Crystal & Symmetry & Case & Functional & Remark & Result & measured \\
\hline
CuSbS3 & R-3 & S vacancy, in the growth that favours it most & r2SCAN+rVV10 with HSE06 band edges & - & formation energy for EF in the middle of the band gap 1.48 eV & - \\
double perovskite TaScCa2O6 & - & - & DFT-r2SCAN & - & n(Sc 3d) per atom summed over filled states 1.2; barycentre of the filled part of the Sc 3d band referenced to the valence band edge Ev -2.27 eV; n(Ta 5d) per atom summed over filled states 2.4; barycentre of the filled part of the Ta 5d band referenced to the valence band edge Ev -3.24 eV; n(O 2p) per atom summed over filled states 5.1; barycentre of the filled part of the O 2p band referenced to the valence band edge Ev -1.66 eV & - \\
CaV2O10P2 & Fdd2 & - & r2SCAN+U & - & m*_DOS (electrons) 8.8 m0; NC (300 K) 6.6e+20 cm^-3; E(next same-spin CB) − E(lowest CB) 0.00 eV; ΔE from CBM to opposite-spin CBM 0.84 eV; hole effective mass mp* 7.0 m0; mdh* 4.5 m0 & - \\
a-Si0.145C0.855:H (17 at.% H, density 1.800 g/cm³) & - & - & r2SCAN+rVV10 & a learned potential made the glass & elastic modulus 118 GPa; average coordination number Z 3.20; average bond length 1.603 Å; formation energy relative to the pure elements 0.389 eV per atom; mean normal stress (positive in compression) -2.1 GPa & - \\
BiSn2Ga2(101) surface & I4/mmm & d_slab = 11.2 Å & PET-OMat-S (machine-learned potential) & - & E_surf 0.27 J/m^2 & - \\
Mg2BaS3 & Immm & at 300 kelvin & DFT-r2SCAN & - & phonon thermal conductivity (κph) 3.4 W m-1 K-1; κ_lat without phonon-isotope scattering 3.4 W m-1 K-1; lattice thermal conductivity at a grain size of 100 nm 2.4 W m-1 K-1; lattice heat diffusivity 2.1 mm²/s; CV 1.64 MJ/(m³ K); heat-capacity-weighted anharmonic linewidth-to-frequency ratio in percent 2.9 & - \\
Ir2S3O12 & R-3 & - & DFT-r2SCAN & - & binding energy per atom relative to free atoms (SOC included) 4.38 eV per atom & - \\
InMoO4F & C2/m & -1.5% uniaxial strain along [001] & r2SCAN+rVV10 & doubtful: it relaxed to a cell whose proportions differ from the given one's by over 8% & strain energy 0.117 meV per atom; stress along the uniaxial loading direction (positive for tension) -0.148 GPa & - \\
Sn4GaPd3Ba2 & P-4m2 & - & DFT-r2SCAN & - & electric field gradient Vzz at Ba -4.31 ×10²¹ V/m²; quadrupole asymmetry parameter for barium 0.89; size of the Ba NMR quadrupolar coupling CQ 24.6 MHz; highest ν_NQR(Ba) 13.8 MHz; electric field gradient Vzz at Ga -4.88 ×10²¹ V/m²; quadrupole asymmetry parameter for gallium 0.00 & - \\
Zr2NiN & Cmcm & - & DFT-r2SCAN & - & zirconium 4d density of states at the Fermi energy per eV per zirconium atom 0.61; nickel 3d density of states at the Fermi energy per eV per nickel atom 0.37; nitrogen 2p density of states at the Fermi energy per eV per nitrogen atom 0.10 & - \\
Ga2PbO4 & Ama2 & - & r2SCAN, at 300 K with vibrations & - & r2SCAN volume at 300 K including vibrational effects 15.29 Å³ per atom & volume = 15.07 Å³/atom (diffraction) \\
AuCuCs4P2 & C2/m & - & r2SCAN+rVV10 & - & a-axis electron effective mass 0.30 m0; effective mass of electrons along the crystallographic c axis 0.42 m0; me* along b 0.51 m0 & - \\
Ir2RhNpB2 & Cmmm & - & DFT-r2SCAN & - & σ_abs/V for a small spherical nanoparticle in water at λ = 400–700 nm 13 μm²/μm³; σ_abs/V for a small spherical nanoparticle in water at λ = 700–1350 nm 4.2 μm²/μm³ & - \\
NbSCl2 & C2 & - & PET-OMAD-S+D3(BJ) (machine-learned potential) & - & min. optical phonon freq. at Γ (imag. as negative) 100.8 cm-1 & - \\
Pt4PdCoFe2 & P4mm & - & DFT-r2SCAN & - & intraband plasma frequency 6.33 eV; root-mean-square Fermi velocity 5.36 ×10⁵ m/s; λ × ρ0 7.99 ×10⁻¹⁶ Ω m²; smallest principal plasma frequency 4.85 eV; ωp,max 6.96 eV; resistivity–mean free path product along the best axis 6.28 ×10⁻¹⁶ Ω m² & - \\
Fm-3m Tl2PtCl6(111) on Fd-3m Ge(111) & - & - & r2SCAN+rVV10 with HSE06 band edges & - & valence band offset Ev(Tl2PtCl6) − Ev(Ge) -1.60 eV; conduction band offset Ec(Tl2PtCl6) − Ec(Ge) 0.291 eV & - \\
Zn3Rh2Ti2 & C2/m & - & DFT-r2SCAN & - & intraband plasma frequency 2.86 eV; root-mean-square Fermi velocity 3.39 ×10⁵ m/s; λ × ρ0 21.9 ×10⁻¹⁶ Ω m²; smallest principal plasma frequency 2.75 eV; ωp,max 3.05 eV; resistivity–mean free path product along the best axis 20.0 ×10⁻¹⁶ Ω m² & - \\
Ga7Se10 & C2 & - & r2SCAN+rVV10 & - & modulus of elasticity in shear 15 GPa; Young's modulus E 37 GPa & - \\
RhLaAsO & P4/nmm & - & DFT-r2SCAN & - & lanthanum 5d density of states at the Fermi energy per eV per lanthanum atom 0.15; lanthanum 4f density of states at the Fermi energy per eV per lanthanum atom 0.048; rhodium 4d density of states at the Fermi energy per eV per rhodium atom 0.80; arsenic 4s density of states at the Fermi energy per eV per arsenic atom 0.005; arsenic 4p density of states at the Fermi energy per eV per arsenic atom 0.41; oxygen 2p density of states at the Fermi energy per eV per oxygen atom 0.029 & - \\
Pd3NiHf3As4 & Pm & - & DFT-r2SCAN & - & hafnium 5d density of states at the Fermi energy per eV per hafnium atom 0.16; nickel 3d density of states at the Fermi energy per eV per nickel atom 0.10; palladium 4d density of states at the Fermi energy per eV per palladium atom 0.053; arsenic 4s density of states at the Fermi energy per eV per arsenic atom 0.004; arsenic 4p density of states at the Fermi energy per eV per arsenic atom 0.049 & - \\
Zr(0001) on LaOBr(001) (matlockite structure) & - & - & r2SCAN+rVV10 with HSE06 band edges & - & electron injection barrier 0.98 eV & - \\
Pt2Pd8Ge & C2/m & - & DFT-r2SCAN & - & optical reflectivity R at 450 nm 64 %; optical reflectivity R at 550 nm 68 %; optical reflectivity R at 633 nm 71 %; optical reflectivity R at 650 nm 72 % & - \\
Zr2FePt9 & P4/mmm & - & DFT-r2SCAN & - & magnetization M 0.00 μB per atom & - \\
PdSrAsO6 & P312 & - & DFT-r2SCAN & - & modulus of elasticity in shear 46.9 GPa; Young's modulus E 124 GPa; Poisson's ratio ν 0.32; volumetric mass density 5.09 g cm⁻³; B 105 GPa; universal anisotropy index A^U 1.2 & - \\